Simulation summary

* HgI (dimercury diiodide) [I4/mmm], ε_biax = -1% in the (001) plane: r²SCAN+D3(BJ) volume 35.3 Å^3/atom; vs expt.: unstrained HgI (I4/mmm): volume = 34.92 Å³/atom (150 K, diffraction)
* F4 In1 Li1 [Pbcn], for T = 300 K: r2SCAN meta-GGA median vg (heat carriers, lowest-κ direction) 1.7 km s⁻¹, median relaxation time of heat-carrying phonons along the lowest-κ direction 8.5 ps
* Mo1 Pd2 Rh1 [P4mm]: r2SCAN meta-GGA volume 14.7 Å^3/atom
* IrW gate electrode on a-HfO2: r²SCAN with HSE06 band edges (remark: a learned potential made the glass; doubtful) Schottky barrier to the valence band 3.621 eV
* CoFePt2 [I-4m2]: r2SCAN meta-GGA (remark: not the ground state) lowest zone-centre optic mode frequency (negative when imaginary) 128.4 cm^-1
* NH4BePO4 (beryllium ammonium phosphate) [Pna2_1], electrons as charge carriers: HSE06 with spin–orbit coupling (PF/τ)_max (600 K) 8.4 ×10¹⁰ W/(m K² s), (PF/τ)_max (900 K) 16 ×10¹⁰ W/(m K² s)
* Cl8 Ga2 Rb1 Tl1 [R-3]: HSE06 hybrid DFT calculated minimum direct band gap 6.16 eV, calculated E_gap with SO coupling 5.74 eV, calculated direct band gap with SOC 5.84 eV
* MnSiN2 [Pna21]: r²SCAN and HSE06 longitudinal piezoelectric e constant maximised over direction 0.69 C m⁻², max. longitudinal piezo coefficient d 3.2 pC/N, maximum shear piezoelectric coefficient d 4.9 pC/N, absolute value of the hydrostatic piezoelectric modulus dh 0.7 pC/N, longitudinal g_max 32.9 mV m/N, largest squared electromechanical coupling coefficient for thickness vibration 1.4 %
* In3GaAs3Sb [Pm], +0.75% uniaxial strain along [001]: DFT (PBEsol) lowest zone-centre optic mode frequency (negative when imaginary) 31.01 cm^-1
* At1 H1 O4 Zn1 [Cc]: r2SCAN meta-GGA Vzz at the H nucleus 4.04 ×10²¹ V/m², η of the EFG at H 0.02, size of the H NMR quadrupolar coupling CQ 0.279 MHz, highest zero-field quadrupole resonance frequency of the H nuclei 0.211 MHz
* Au4 Pd1 Sc1 [C2/m]: PET-OMAD-S (machine-learned potential) formation energy per atom -0.51 eV/atom
* C3 Co1 N3 Sr3 [P6_3/m]: Boltzmann equation in r²SCAN fractional contribution of intermode tunnelling to κph at T = 300 K from the phonon Boltzmann equation in r2SCAN 12.24 %, ratio of maximum to minimum directional lattice thermal conductivity at 300 K from the Boltzmann transport equation with the r2SCAN functional 1.80, lattice thermal conductivity along the least conductive direction at 300 K (BTE, r2SCAN) 1.81 W m-1 K-1, mean phonon Γ/ω at 300 K (r2SCAN BTE) 3.55 %, isotropic average of the lattice thermal conductivity tensor at 300 K (Boltzmann transport, r2SCAN meta-GGA) 2.30 W m-1 K-1
* Co2 Pd1 Pt5 [I4/mmm], -1.2% [001] uniaxial strain: r2SCAN meta-GGA DOS near EF (about ±0.2 eV) 0.775 states/eV per atom, electron spin polarization in an energy window around EF -19.08 %, largest atomic spin magnetic moment 2.276 μB, tension-positive uniaxial stress -2.281 GPa
* Hg3 S2 Se1 [Imm2]: r2SCAN meta-GGA volume 27.2 Å^3/atom
* Bi1 Li2 S3 [P-1]: r2SCAN meta-GGA energy separation between the two highest valence bands 0.43 eV
* F1 O5 Pb1 Se1 V1 [Pbca]: r²SCAN shifted to the HSE06 gap index of refraction along a at a wavelength of 589 nm 2.09, real part of the refractive index for E ∥ b at 589 nm 2.26, refractive index at 589 nm for light polarized along c 2.07